Computed values

r2SCAN+rVV10 gives zinc-blende AlSb a V/N of 29 Å3/atom. Experiment gives it a volume of 28.86 Å³/atom (diffraction).

DFT (PBEsol) predicts that N$_3$WY (C2/c, monoclinic) has a V/N of 15 Å3/atom.

HSE06 hybrid DFT gives AlGaO$_4$Zn (Imma, orthorhombic) a V/N of 10 Å3/atom.

HSE06 hybrid DFT predicts that BeCaO$_2$ (I$\bar{4}$2d, tetragonal) has a V/N of 10 Å3/atom.

r2SCAN meta-GGA gives Ta$_4$Ti$_4$W$_3$ (C2/m, monoclinic) a V/N of 17 Å3/atom.

r2SCAN meta-GGA predicts that MnSrZn$_3$ (Pm$\bar{3}$m, cubic) (remark: not the ground state) has a V/N of 23 Å3/atom.

r2SCAN+D3(BJ)-ATM+SOC predicts that 3R-CuLaO$_2$ (+2.4% (0001) biaxial strain) has a V/N of 18 Å3/atom. Experiment gives unstrained CuLaO2 (R-3m) a volume of 18.10 Å³/atom (diffraction).

r2SCAN meta-GGA gives ordered Mg$_{0.75}$Zn$_{0.25}$Se$_{0.75}$Te$_{0.25}$ (Cm, monoclinic) a V/N of 27 Å3/atom.

DFT (PBEsol) predicts that AlMg$_2$Pd$_2$ (Immm, orthorhombic) (under uniaxial strain of +0.5% in the [001] direction) has a V/N of 17 Å3/atom.

vdW-DF gives Si$_6$TaV$_2$ (C222, orthorhombic) a V/N of 14 Å3/atom.

SevenNet-0 (machine-learned potential) gives K$_2$NaP (P6$_3$/mmc, hexagonal) a V/N of 31 Å3/atom.

HSE06 hybrid DFT predicts that AsNiZn (F$\bar{4}$3m, cubic) has a V/N of 15 Å3/atom.

r2SCAN meta-GGA gives AuBeLiZr (F$\bar{4}$3m, cubic) a V/N of 15 Å3/atom.

r2SCAN meta-GGA predicts that CsTe3I (P21) has a V/N of 46 Å3/atom.

DFT (PBEsol) gives Hf$_4$RhZn (P4/mmm, tetragonal) (+1% (001) biaxial strain) a V/N of 19 Å3/atom.

HSE06 hybrid DFT predicts that Cs2SrHgCl6 (Fm-3m) has a V/N of 34 Å3/atom.